cubic BaCl₂ / an optimally tuned hybrid (PBE-based, with a spin-orbit correction) / theoretical excess of the least direct gap over the band gap, by the optimally tuned hybrid: 0.06 eV
IrTeI (space group C2/m) / r2SCAN+rVV10 / exfoliation energy: 17.8 meV/Å²
Pd1 Po2 Pt1 (space group P-3m1) / r2SCAN+rVV10 / formation energy: -0.21 eV/atom
Er2 Rh5 Zn3 (space group R-3m) / r²SCAN (remark: 4f moments left out) / net magnetic moment: 0.00 μB/atom
CuBr-based alloy (CuI fraction: 50%, dopant: Li, doping level: 10^17.9/cm³, growth temp.: 280 °C, anion share: 1) / VASP (PBEsol with hybrid band edges) / log10 of the holes per cm³: 18.40 / acceptor level: 0.194 eV / log10 of the compensating charge per cm³: 18.24
BaCaHg (space group I4mm), wavelength: 532, thickness: 10 / PBEsol / least plasma energy over polarisations: 3.41 eV / reflectance at 532 nm: 59 % / plasmonic quality −ε1/ε2 at 532 nm: 0.74 / lightness L*: 82 / redness a*: 1 / yellowness b*: 4
ordered In₀.₇₅Ga₀.₂₅Se (space group Pm), isolated sheet, layer count 1 / PBE+D3(BJ) / cleavage energy: 0.30 J/m2
Lu2 O5 Ti1 (space group C2/m) / r²SCAN / density: 8.03 g/cm³ / cohesive energy: 7.11 eV/atom
Fe1 Li2 O4 Si1 (space group P2₁) / a learned potential, harmonic, on a structure that the potential relaxed and DFT didn't / lowest optical phonon at Γ (negative if imaginary) by a learned potential: 106 cm⁻¹ / highest phonon at Γ without the LO shift by a learned potential: 995 cm⁻¹ / lowest phonon among the waves that double the cell (negative if imaginary) by a learned potential: 74 cm⁻¹ / most imaginary phonon (negative, or 0 if there is none) by a learned potential: 0 cm⁻¹ / top of the phonon spectrum by a learned potential: 1044 cm⁻¹ / mean phonon frequency by a learned potential: 446 cm⁻¹
LaAlSi2 (space group P-3m1) / r²SCAN / phonon-limited resistivity at 300 K along the best direction in r2SCAN: 20.11 μΩ cm / ratio of the highest to the lowest resistivity by direction in r2SCAN: 9.19 / phonon-limited resistivity at 77 K by Ziman's formula in r2SCAN: 3.38 μΩ cm / rise of the phonon-limited resistivity with temperature at 300 K: 0.39 % per K / Drude lifetime of the electrons at 300 K in r2SCAN: 11.9 fs / plasma energy in r2SCAN: 3.78 eV
Fe3 La3 Mn2 O12 (space group R3) / PBE+U (remark: the magnetic order is undecided) / net magnetic moment: 0.15 μB/atom
NbMo2Ga (space group P42/mmc) / r2SCAN+rVV10 / frequency of ⁹³Nb's highest NQR line: 18.95 MHz
CaNiCuP2 (space group I-4m2) / r²SCAN / phonon-limited resistivity at 300 K: 13.6 μΩ cm
O5 Rb2 Ti2 (space group C2/m) / PBE / density: 3.45 g/cm³ / energy above competing phases: 12 meV/atom / cohesive energy: 5.74 eV/atom
Lu2 O12 W3 (space group R32) / PBE / density: 4.96 g/cm³ / energy above competing phases: 24 meV/atom / cohesive energy: 6.84 eV/atom
LiSnSe2 (space group R-3m) / r2SCAN+rVV10 / formation energy: -0.80 eV/atom
Ca2Pd2Hg (space group Immm) / r²SCAN / share of sunlight that a flat surface absorbs: 40 % / plasmonic quality −ε1/ε2 at 633 nm: 0.43 / reflectance at 633 nm: 55 % / transmittance of daylight through a film 10 nm thick: 41 % / contrast of the reflectance between polarisations at 633 nm: 25 points / mean ε2 of the transitions between bands from 800 to 2500 nm: 18.0
D022-TiGa₃ (space group I4/mmm) / PBEsol / volume: 15.2 Å³/atom; vs experimental value: volume = 15.67 Å³/atom (diffraction)
Cl1 N3 Na2 (space group R-3m) / r²SCAN / volume: 17.3 Å³/atom
Hg1 Se1 Te2 Zn2 (space group I-4m2) / Stillinger-Weber (force field) / bulk modulus: 56 GPa
Ga1 O4 Rb1 Si1 (space group P6₃) / PBE / net magnetic moment: 0.00 μB/atom
Be1 Ca2 N4 Y2 (space group I4/mmm) / HSE06 / theoretical band gap: 1.59 eV
Cr4 Ge1 S8 (space group F-43m) / r²SCAN / volume: 18.9 Å³/atom
rock-salt BaTe (space group Fm-3m) / PBEsol / bulk modulus: 32 GPa; vs experimental value: bulk modulus = 35.8 GPa
ordered Ta₀.₂₅Nb₀.₇₅C (space group Pm-3m) / PBE / highest zone-centre vibration of the computed cell: 585.7 cm⁻¹ / energy of mixing from TaC and NbC in the Fm-3m structure: -2.326 meV/atom
Al1 As1 B1 N1 (space group R3m), -1% biaxial strain parallel to (0001) / PET-OMat-S (machine-learned potential) / energy relative to the unstrained cell: 2.914 meV/atom / mean in-plane stress, positive in tension: -3.745 GPa
Co1 P1 Re1 (010) surface (space group Pnma), d_slab = 3.8 Å / LDA / theoretical band gap: 0.00 eV
F5 Rb1 Si1 (space group Pc) / PBE0 / net magnetic moment: 0.00 μB/atom
As4 Cd3 Na2 Sn1 (space group Cm) / r2SCAN+rVV10 / volume: 24.6 Å³/atom
B2 N1 P1 (space group P-4m2), +4.5% [001] uniaxial strain / PBE / energy relative to the unstrained cell: 24.57 meV/atom / uniaxial stress, positive in tension: 20.12 GPa
antiperovskite Ca₃GeN / r²SCAN / density: 3.12 g/cm³ / energy above competing phases: -2 meV/atom / cohesive energy: 3.85 eV/atom / states at Fermi level: 0.59 per eV per atom
wurtzite ZnO (space group P6₃mc), -1.5% biaxial strain parallel to (0001) / RPBE / volume: 12.5 Å³/atom; vs experimental value: unstrained ZnO (P63mc): volume = 11.90 Å³/atom (298 K, diffraction)